trigonal Sc$_{3}$ZrC$_{2}$Te$_{2}$ (P3m1) | r2SCAN | incompressibility 114 GPa
monoclinic HfTiN (C2/m) | r2SCAN | incompressibility 182 GPa
hexagonal Hf$_{2}$NiAsP (P6$_{3}$/mmc) | r2SCAN | incompressibility 165 GPa
La6CSe3S2 (C2/m) | r2SCAN+rVV10 | incompressibility 81 GPa
tetragonal Li$_{2}$ZnSiTe$_{4}$ (I$\bar{4}$2m) | r2SCAN+rVV10 | incompressibility 34 GPa
monoclinic Li$_{2}$RhO$_{3}$ (C2/m) | r2SCAN | incompressibility 114 GPa; vs measured: bulk modulus = 100.4 GPa (monoclinic honeycomb, low-pressure phase, 300 K, high-pressure powder XRD)
tetragonal Mn$_{5}$Ga$_{2}$Al (I4/mmm) | r2SCAN | incompressibility 73 GPa
tetragonal Ni$_{5}$SbTe$_{2}$ (I4/mmm) | r2SCAN+rVV10 | incompressibility 50 GPa
cubic Hf$_{7}$Te (Fm$\bar{3}$m) | PBEsol | incompressibility 115 GPa
monoclinic Cd$_{2}$Hg$_{2}$SeS$_{2}$Te (Pm) | PBEsol | incompressibility 52 GPa
tetragonal SrCuAsF (P4/nmm) | HSEsol | incompressibility 69 GPa
Mg2Ir2Zn (Immm) | r2SCAN | incompressibility 124 GPa
tetragonal K$_{2}$TeO$_{4}$ (I4/mmm) | PBEsol | incompressibility 71 GPa
orthorhombic BaCaNi$_{2}$Ru$_{2}$Ge$_{4}$ (C222) | MACE-MPA-0 (machine-learned potential) | incompressibility 66 GPa
tetragonal Zr$_{4}$AuGe (P4/mcc) | PET-OMat-S (machine-learned potential) | incompressibility 111 GPa
monoclinic CsRb$_{3}$Ag$_{2}$As$_{2}$ (Pm) | r2SCAN+rVV10 | incompressibility 22 GPa